Compound  Space group  System  experiment  Method  Bulk modulus K [GPa]
Y6Cu2In  Immm  -  -  r²SCAN  56
bromellite (BeO)  -  -  bulk modulus = 220 GPa  PET-OMAD, Reuss's bound at 300 K, on a structure that the potential relaxed and DFT didn't  196
BeGaBr3  P21/c  -  -  r²SCAN  10
rock-salt NaBr  Fm-3m  -  bulk modulus = 19.6 GPa (adiabatic)  HSE06+D3  25
TiVO<sub>4</sub>  C2/m, No. 12  -  -  r²SCAN+U  177
La<sub>2</sub>NiB<sub>10</sub>  Pbam, No. 55  -  -  r²SCAN  187
LaCu<sub>2</sub>P<sub>2</sub>  I4/mmm, No. 139  -  -  PET-OMat-S (machine-learned potential)  95
Ba2Sr2ZnTiSb2O12  R-3  -  -  r²SCAN+rVV10  161
CaSnS<sub>2</sub>F  P4/nmm, No. 129  -  -  r²SCAN+rVV10  57
Zn<sub>2</sub>GaPN<sub>4</sub>  I-4, No. 82  -  -  GGA-PBEsol  195
Ni<sub>5</sub>ZnAl<sub>4</sub>  P4/mmm, No. 123  -  -  r²SCAN  176
NaScS2  P-3m1  -  -  PET-OMat-S (machine-learned potential)  51
Ba<sub>2</sub>LaSnSe<sub>5</sub>  Cmc2<sub>1</sub>, No. 36  -  -  r²SCAN+rVV10  36
A15 V<sub>3</sub>Pd  Pm-3n, No. 223  -  -  SevenNet-l3i5 (machine-learned potential)  188
Y<sub>2</sub>Sb  P4/nmm, No. 129  -  -  r²SCAN+rVV10  66
NbRh<sub>2</sub>Cu  P4/mmm, No. 123  -  -  SevenNet-0 (machine-learned potential)  224
Rh<sub>2</sub>PdPtIn<sub>2</sub>Sb<sub>2</sub>  Pm, No. 6  -  -  r²SCAN+rVV10  133
K2NaCo(CN)6  P21/c  -  -  r²SCAN  21
monoclinic CaC<sub>2</sub>-III  -  -  CaC2 (CaC2-I, tetragonal, I4/mmm): bulk modulus = 62 GPa (powder, in situ high-pressure XRD)  r²SCAN  59
rock-salt ZnS  -  -  bulk modulus = 103.6 GPa (6-coordinate, high-pressure phase)  r²SCAN  98
Bi<sub>3</sub>NbMoO<sub>8</sub>Cl<sub>4</sub>  P2<sub>1</sub>/m, No. 11  -  -  r²SCAN+rVV10  50
K<sub>2</sub>Fe(SO<sub>4</sub>)<sub>2</sub>·2H<sub>2</sub>O  P-1, No. 2  -  -  r²SCAN+U  36
Y<sub>4</sub>PdPt<sub>3</sub>  Pm, No. 6  -  -  r²SCAN  105
HfMnCoRh  F-43m  -  -  PET-OMat-S (machine-learned potential)  150
Cu2Al2Te3Se  C2  -  -  r²SCAN+rVV10  62
SrAsP<sub>2</sub>  P-1, No. 2  lattice parameters set to BaAsP<sub>2</sub> values  -  HSE  29
Ca2La2IrRu3Sn4  Fmm2  -  -  GGA-PBEsol  73
Sc<sub>4</sub>AsSe<sub>3</sub>  I4/mmm, No. 139  -  -  r²SCAN  88
InGaAlSb<sub>3</sub>  P3m1, No. 156  -  -  GGA-PBEsol  48
CdZnSe<sub>2</sub>  I-42d, No. 122  -  -  r²SCAN+rVV10  61
Sc<sub>15</sub>Os<sub>5</sub>C<sub>19</sub>  Cm, No. 8  -  -  r²SCAN+rVV10  198
CuAu-I-type MnIr  -  -  -  r²SCAN  225